Simulation summary

At the r²SCAN level, cubic Cs₂RbLuF₆ in Fm3̄m shows a r2SCAN band gap without spin-orbit coupling of 5.96 eV.

According to r²SCAN, orthorhombic YMnSe₃ in Pnma has a density of states at the Fermi level of 0.26 per eV per atom.

At the r²SCAN shifted to the HSE06 gap level, trigonal RbTlRhF₆ in P312 shows a calculated blueshift of the absorption onset from the bandgap of 0.13 eV and a direct absorption onset at α = 10 μm⁻¹ of 0.93 eV.

At the r²SCAN level, cubic Lu₄Ru₇Ge₆ in Im3̄m (remark: metallic, and in good metals electrons carry most of the heat) shows a Pugh's ratio B/G of 1.91, a longitudinal sound velocity of 5.06 km s⁻¹, a S-wave velocity V_S of 2.81 km s⁻¹, a mean sound velocity v_m of 3.13 km s⁻¹, a Debye temperature (Θ_D) of 366 K and a κ_L,min of 0.92 W/mK.

According to r²SCAN+rVV10, monoclinic Hg₃TeSe₂ (110) in Cc (Hg termination above Te and Hg and, on the other side, Te termination above Hg and Se) has an average surface energy of 0.37 J/m² and an average isotropic surface stress (positive = tensile) of 0.2 N/m.

According to r²SCAN, rock-salt magnesium selenide in Fm3̄m has a bulk modulus K of 66 GPa. When it is measured, the bulk modulus is 62.8 GPa (powder, energy-dispersive X-ray diffraction under pressure).

At the r²SCAN level, tetragonal Fr₂KZrOF₅ in I4mm shows a main component V_zz of the EFG tensor at Zr of -10.6 ×10²¹ V/m², an asymmetry parameter of the electric field gradient at Zr of 0.00, a magnitude of the Zr quadrupole coupling constant of 45.3 MHz, a highest pure quadrupole resonance frequency of zirconium of 13.6 MHz, a main component V_zz of the EFG tensor at O of -4.48 ×10²¹ V/m² and an asymmetry parameter of the electric field gradient at O of 0.00.

At the r²SCAN level, orthorhombic BaAg₂SiS₄ (001) in I222 shows a surface energy per unit area of 0.37 J/m².

At the r²SCAN level, monoclinic Eu₂Nb₂O₇ in C2/m shows a conduction-band effective mass of 2.20 m_e.

At the PBEsol level, Fe7Pt in Cmmm (+2% biaxial strain in the (010) plane) shows an a of 2.909 angstrom, a lattice constant b of 4.080 angstrom, a c lattice constant of 16.22 angstrom, a ρ_calc of 10.11 g/cc, a mean nearest-neighbour (NN) spacing of 2.452 angstrom and a shortest Fe nearest-neighbour distance of 2.435 angstrom.

At the r²SCAN level, monoclinic CuAuSe₄ in P2/c shows a 400–700 nm absorption cross section per volume of a sphere in water in the small-particle limit of 16 μm²/μm³ and a 700–1350 nm absorption cross section per volume of a sphere in water in the small-particle limit of 4.8 μm²/μm³.

At the r²SCAN with HSE06 band edges level, Al vacancy in TmAl3C3 in P63/mmc (site 4f at 1/3 2/3 0.63, in the growth that favours it most) shows a formation energy at the VBM for charge state -3 of 5.20 eV.